DFT results

crystal  symmetry  case  method  remark  result  measured
Cu1 In1 S2 Se1 Zr1  Cmcm, #63  -  r2SCAN  -  highest polar longitudinal frequency 317 cm-1  -
Ni1 Sc3 Te2 Y3  P-62m, #189  -  r2SCAN  -  density 5.44 g/cm³  -
Ge2 Na2 S6 Zn1  Cc, #9  -  revTPSS  -  volume 24 Å³ per atom  volume 22.68 Å³/atom (293 K, diffraction)
H3 I1 Si1  Pmn2_1, #31  at 4.5 GPa  HSE06+D3  -  lowest optical phonon at the zone centre (negative if imaginary) 58.71 cm⁻¹  -
Cd1 Ge1 O5 Pt1  C2/c, #15  Co incorporated on the Pt sublattice  r2SCAN with HSE06 band edges  -  zero phonon line (electron capture at charge 0) 1.30 eV; relaxation energy (electron capture at charge 0) 0.61 eV; mean phonon energy (electron capture at charge 0) 64 meV; lower bound on the Huang Rhys factor (electron capture at charge 0) 9.6; classical barrier to nonradiative capture (electron capture at charge 0) 0.20 eV; emission peak if radiative (electron capture at charge 0) 0.69 eV  -
Ag2 Cu9 Ir1 Ni3  Cm, #8  -  PET-OMat-S (machine-learned potential)  without LO-TO splitting  top optical phonon 258 cm⁻¹  -
As1 C2 Lu4 Sb1  P-6m2, #187  -  PET-OMat-S (machine-learned potential)  -  lowest optical phonon at the zone centre (negative if imaginary) 42.59 cm⁻¹  -
Ca1 P1 Pt3  P4mm, #99  -  r2SCAN  -  states at the Fermi level 0.50 per eV per atom  -
W5TaAl2  P-4m2  -  PET-OMAD-S (machine-learned potential)  -  shear modulus (Hill average) 117.6 GPa; Young's modulus (Hill average) 302.1 GPa; elastic constant C11 454.7 GPa; elastic constant C12 128.1 GPa; elastic constant C13 124.0 GPa; elastic constant C33 437.2 GPa  -
B1 Br2 O3 Rb1 Zn2  R32, #155  -  r2SCAN shifted to the HSE06 gap  -  refractive index at 589 nm (across c) 1.61; refractive index at 589 nm (along c) 1.66  -
Ce1 Np1 O8 Y2  Pmmm, #47  -  r2SCAN+U  -  site moments (Np) 1.14 μB  -
Mg3ZnO4  P4/mmm  (001) surface, ending in MgO over MgO and MgO, from the bulk band edges  HSE06  -  surface electron affinity 0.8 eV  -
Cr3 Ga1 Te8 Zn2(01-12) slab  R-3m, #166  terminated by a half-occupied layer of Cr2Te4 over Zn  r2SCAN+rVV10  -  surface energy 0.6 J/m²  -
orthorhombic LaInO3(100) grown on hexagonal SrCuAs(10-12)  -  -  r2SCAN+rVV10  -  work of separation 1.40 J/m²; shortest distance across 2.12 Å; interface dipole -0.211 eV  -
Ag1 O6 Te1 V1  P-31c, #163  -  r2SCAN  -  electron mass (in the ab plane) 0.64 m_e; electron mass (along c) 8.9 m_e  -
Ca1 O3 Zr1  Cmcm, #63  electron transport  HSE06 + spin-orbit coupling  -  highest power factor over relaxation time (300 K) 4.6 ×10¹⁰ W/(m K² s); highest power factor over relaxation time (600 K) 17 ×10¹⁰ W/(m K² s); highest power factor over relaxation time (900 K) 34 ×10¹⁰ W/(m K² s)  -